Ytterbium has no positive atomic electron affinity: its atomic anion is unbound.

What is the atomic electron affinity of magnesium? It is zero or negative, since the atom doesn't bind an extra electron.

For nickel, the atomic electron affinity is 1.16 eV.

Chromium has an atomic electron affinity of 0.68 eV.